[hybrid DFT (HSE06)] bixbyite Y2O3, Mn on Y's site, site 8a at 0 0 0: (+/2+) double donor level above the valence band = 0.18 eV, (+/2+) double donor level below the conduction band = 5.47 eV, (0/+) donor level above the valence band = 1.84 eV, donor ionization energy (0/+) = 3.81 eV, acceptor ionization energy (−/0) = 2.60 eV, (−/0) acceptor level below the conduction band = 3.05 eV
[DFT (r2SCAN)] IrMg8Sn2 in Immm: Ir 5d PDOS at EF (states/eV/Ir atom) = 0.17, Sn 5s PDOS at EF (states/eV/Sn atom) = 0.035, Sn 5p PDOS at EF (states/eV/Sn atom) = 0.46
[r2SCAN with HSE06 band edges] InGaP2 (110) contacted by MnSi (remark: this method failed a lab check: a barrier's change between two contacts on one III–V crystal; this method failed a lab check: a barrier's change between two nitrides or other such compounds on Si or Ge): Schottky barrier height for electrons = 0.75 eV, Schottky barrier height for holes = 0.98 eV
[DD-RSH-CAM] AuSe3SrY in Pnma, V_Se defect, site 4c at 0.24 0.25 0.34 (remark: further charges may be stable): (0/2+) transition level above the valence band = 0.17 eV, (0/2+) transition level below the conduction band = 2.09 eV, (2−/0) transition level above the valence band = 2.15 eV, (2−/0) transition level below the conduction band = 0.10 eV
[DFT (r2SCAN)] AuLa2Pd in Pmc21: spectral extent of optical hyperbolicity = 0.00 eV, mean imaginary part of the interband dielectric function from 800 to 2500 nm = 38
[hybrid DFT (HSE06)] O10Se2Zn2 in P21/c: optical dielectric constant = 2.58, refractive index n = 1.61, n_max − n_min = 0.025, sub-bandgap reflectance = 0.054, electronic polarizability αe = 16.8 Å³ per formula unit
[DFT (r2SCAN)] AgCrS4Ti in P2/m: pressure coefficient of the band gap dE_g/dP = -34.6 meV/GPa, calculated slope of Eg versus the natural logarithm of volume = 2.00 eV, calculated aV (lowest direct gap) = 2.05 eV, d(log moment)/d(log volume) = 0.20, bulk modulus of elasticity = 57.8 GPa
[DFT (r2SCAN)] AlGa5Zn6 in C2/m: B0 = 75 GPa
[hybrid DFT (HSE06)] AgCl5Li4 in R-3m: lowest zone-center optical phonon frequency (negative if imaginary) = 44.05 cm-1
[hybrid DFT (HSE06)] NaRbS in P4/nmm, Ca_Na defect (remark: further charges may be stable): (0/+) donor level above the valence band = 3.39 eV, donor ionization energy (0/+) = 0.08 eV
[r2SCANh] Hf2(CN2)F6 in Cmmm: calculated min. direct gap = 4.51 eV, calculated band-gap energy (incl. SOC) = 4.49 eV, crystallographic density Dx = 4.64 g/cc, energy above the lowest-energy combination of other phases = 37 meV per atom
[DFT (r2SCAN)] Al3RuSc6 in P21/m: electronic density of states at the Fermi level N(EF) = 0.57 per eV per atom
[r2SCAN with hybrid band edges] a-Al0.6Er0.4O1.5 on a GaN substrate (remark: a learned potential made the glass; 4f levels left out): VBM of GaN relative to Al0.6Er0.4O1.5 = 1.528 eV
[DFT (r2SCAN)] Fe3Gd2Ni7(100) surface in P2/m: specific surface energy = 2.01 J m⁻²
[DFT (r2SCAN)] Ca4Th3PuN8 in R-3m: Nv at 300 K = 1.4e+19 per cm³, E(VB) − E(VB−1) in the spin channel of the valence-band maximum = 0.11 eV, energy spacing ΔE between the α- and β-spin valence-band tops = 0.61 eV
[r2SCAN+rVV10 with HSE06 band edges] HfS3 in Cmcm, Hf vacancy (remark: further charges may be stable): 0–0 transition energy for hole capture starting from charge state 0 = 1.05 eV, lattice reorganization energy λ (h⁺ capture, initial q = 0) = 0.60 eV, average phonon energy ⟨ħω⟩ for hole trapping at a defect of charge 0 = 7 meV, S (Huang–Rhys, lower bound) for h⁺ capture at q = 0 = 81.2, classical barrier for nonradiative hole capture in charge state 0 = 0.09 eV, luminescence band maximum for radiative capture of a hole by the defect with charge 0 = 0.45 eV
[DFT (r2SCAN)] CoO3Ti in R-3: crystallographic density Dx = 5.04 g/cc, energy above the lowest-energy combination of other phases = 8 meV per atom, cohesive energy of the solid = 6.05 eV atom⁻¹ [measured: density = 5 g/cm³ (rhombohedral, 298 K)]
[DFT (r2SCAN)] CaCoIrSi2 in I-4m2: Drude plasma frequency = 4.3 eV, RMS Fermi speed = 0.62 ×10⁶ m/s, ω_log = 25 meV, ħω̄_2 = 31 meV, product λ⟨ω²⟩ of electron-phonon coupling strength and mean-square phonon energy = 190 meV², λ-weighted median phonon energy = 24 meV
[r2SCAN+U+rVV10] FeI6Rh in P-31m: ab-plane hole mass = 1.2 mₑ, hole eff. mass (c direction) = 1.6 mₑ
[r2SCAN+rVV10] Cs3HgI5 in Pbca: B0 = 11 GPa
[hybrid DFT (HSE06)] AuCr3Ir2Zr6 in Cmmm (remark: doubtful): cell volume per atom = 18.3 Å³ per atom
[DFT (r2SCAN)] Ga6Mg5Zn in Immm: electronic density of states at the Fermi level N(EF) = 0.32 per eV per atom
[DFT (r2SCAN)] Ag5BaIn in I-4m2: Ba 5d PDOS at EF (states/eV/Ba atom) = 0.67, Ag 4d PDOS at EF (states/eV/Ag atom) = 0.034, In 5s PDOS at EF (states/eV/In atom) = 0.088, In 5p PDOS at EF (states/eV/In atom) = 0.42
[DFT (r2SCAN)] orthorhombic B2Os in Pmmn: cell parameter a = 2.877 angstrom, b-axis lattice constant = 4.685 angstrom, lattice parameter c = 4.073 angstrom, crystallographic density Dx = 12.81 g/cc, mean nearest-neighbor separation = 1.937 angstrom, minimum first-shell distance around B = 1.823 angstrom [measured: a = 4.684, b = 2.871, c = 4.075 Å (on the paper's own axes), density = 12.828 g/cm³ (X-ray)]